Calculated properties

SbAs2P (R3m)
functional: r²SCAN+rVV10
worst-axis resistivity scaling figure of merit ρ<sub>0</sub> × λ: 81.4 ×10⁻¹⁶ Ω m²

Sr7H12Br2 (P-6)
functional: r2SCAN
dimensionless Fröhlich coupling strength for electrons: 3.78
conduction-band polaron binding energy: 335 meV
hole polaron coupling constant (Froehlich alpha): 4.28
polaron binding energy for holes: 380 meV
average longitudinal optical (LO) phonon energy: 84 meV

Ba3S2Te (P-3m1), on the lattice of Pb3S2Te
functional: PET-OMAD-S (machine-learned potential)
lowest zone-center optical phonon frequency (negative if imaginary): 91.25 cm^-1

α-beryllium diiodide, Se<sub>I</sub>
functional: HSE06
charge-state transition level (0/+1) referenced to the VBM: 0.59 eV
donor ionization energy (0/+1): 4.19 eV
acceptor ionization energy (-1/0): 1.75 eV
charge-state transition level (-1/0) under the CBM: 3.03 eV

SnAuPdRh (Pmmm)
functional: r2SCAN
CIE L*: 79
a*: 0.00
CIELAB b*: 3
CIELAB chroma: 3

AuIrBaSb<sub>2</sub> (P4/nmm)
functional: r²SCAN+rVV10
intraband plasma frequency: 4.52 eV
rms band velocity at the Fermi level: 7.11 ×10⁵ m/s
ρ·λ: 17.9 ×10⁻¹⁶ Ω m²
ω<sub>p</sub>,min: 3.39 eV
max. plasma freq.: 4.99 eV
resistivity scaling figure of merit ρλ for the best axis: 14.9 ×10⁻¹⁶ Ω m²

MnCrNbTa (P4mm)
functional: r2SCAN
net magnetization: 0.14 T
spin polarization P at the Fermi energy: -47 %

ScRh6Ir (Fm-3m)
functional: r2SCAN
unscreened free-carrier plasma energy ħω_p: 7.14 eV
lowest bulk plasmon energy: 9.69 eV
plasmonic quality factor −ε<sub>1</sub>/ε<sub>2</sub> at 633 nm: 1.0
solar absorptivity of the opaque material: 21 %
T<sub>vis</sub> of a 10 nm film: 15 %
mean interband ε″ (800–2500 nm): 81

Sn<sub>2</sub>GaK<sub>5</sub> (P2<sub>1</sub>/m)
functional: r2SCAN
potassium 3p occupation number per atom: 6.0
occupied K 3p band center relative to the valence band maximum: -15.46 eV
gallium 4s occupation number per atom: 1.3
occupied Ga 4s band center relative to the valence band maximum: -6.15 eV
gallium 4p occupation number per atom: 2.3
occupied Ga 4p band center relative to the valence band maximum: -2.12 eV

Sn<sub>2</sub>AuLa<sub>6</sub> (P-62m)
functional: r2SCAN
total spin magnetization with SOC: 3.20 μB per formula unit

AuNiCa<sub>2</sub>N (P4/mmm)
functional: HSE06
cell volume per atom: 18.1 Å3/atom

NbNi12Sb3 (P4/mmm)
functional: r2SCAN
N_4d(E<sub>F</sub>) of Nb in states/(eV·Nb atom): 0.54
N_3d(E<sub>F</sub>) of Ni in states/(eV·Ni atom): 0.62
N_5s(E<sub>F</sub>) of Sb in states/(eV·Sb atom): 0.024
N_5p(E<sub>F</sub>) of Sb in states/(eV·Sb atom): 0.49

Sc2TeS2 (Immm)
functional: r²SCAN+rVV10
remark: no self-trapped carrier was found
self-trapping energy of the hole polaron: 0.00 eV

strontianite (SrCO3) (Pnma), at 300 K
functional: r2SCAN
wavenumber below which vibrational modes carry 50% of the heat current: 70 cm^-1

BiRbH<sub>2</sub>F<sub>8</sub> (P-1)
functional: r²SCAN+rVV10
energy above hull (E<sub>hull</sub>): 43 meV/atom
atomisation energy per atom: 3.41 eV per atom
D<sub>calc</sub>: 4.25 g/cm^3
spin-orbit-corrected formation energy per atom: -2.100 eV per atom

NiZr<sub>2</sub>As (Amm2)
functional: r2SCAN
density of states at the Fermi energy: 0.72 per eV per atom

ZnRu<sub>2</sub>V (Fm-3m)
functional: TM
electronic density of states near the Fermi level (within about 0.4 eV): 0.818 states/eV per atom

C13H12N2O4S2 (P-1)
functional: HSE06
calculated E<sub>g</sub>: 2.88 eV

Zn<sub>2</sub>Au<sub>2</sub>ZrSc (P-3m1)
functional: r2SCAN
absolute value of the nuclear quadrupole coupling constant of zirconium: 7.16 MHz
Zr NQR frequency ν<sub>NQR</sub> (highest line): 2.15 MHz
Zn-site V<sub>zz</sub>: 9.48 ×10²¹ V/m²
zinc electric field gradient (EFG) asymmetry parameter: 0.00
absolute value of the nuclear quadrupole coupling constant of zinc: 28.0 MHz
Zn NQR frequency ν<sub>NQR</sub> (highest line): 8.39 MHz

BaLaCuSe2S (Cmcm)
functional: r²SCAN+rVV10
Se-site V<sub>zz</sub>: 11.6 ×10²¹ V/m²
selenium electric field gradient (EFG) asymmetry parameter: 0.25
S-site V<sub>zz</sub>: 6.38 ×10²¹ V/m²
sulfur electric field gradient (EFG) asymmetry parameter: 0.80
absolute value of the nuclear quadrupole coupling constant of sulfur: 10.7 MHz
S NQR frequency ν<sub>NQR</sub> (highest line): 5.90 MHz

Cr<sub>5</sub>As<sub>4</sub> (I4/m)
functional: r2SCAN
bulk modulus: 61 GPa

Ag<sub>2</sub>BaGeF<sub>8</sub> (P2/m)
functional: r2SCAN
second-order elastic constant C<sub>11</sub>: 80.3 GPa
second-order elastic constant C<sub>12</sub>: 35.6 GPa
second-order elastic constant C<sub>13</sub>: 29.5 GPa
second-order elastic constant C<sub>22</sub>: 119 GPa
second-order elastic constant C<sub>23</sub>: 35.8 GPa
second-order elastic constant C<sub>33</sub>: 54.0 GPa

alpha-quartz-type gallium(III) arsenate (P3<sub>1</sub>21)
functional: r²SCANh
cell volume per atom: 13.7 Å3/atom
measured: volume 13.63 Å³/atom (293 K, diffraction)

Y3(BO3)S3 (P-1), at 600 K
functional: r2SCAN
single-grain lattice thermal conductivity κ<sub>l</sub> (a axis, 100 nm grain): 1.7 W/(m·K)
intragrain lattice thermal conductivity along b for a grain size of 100 nm: 1.3 W/(m·K)
intragrain lattice thermal conductivity along c for a grain size of 100 nm: 1.4 W/(m·K)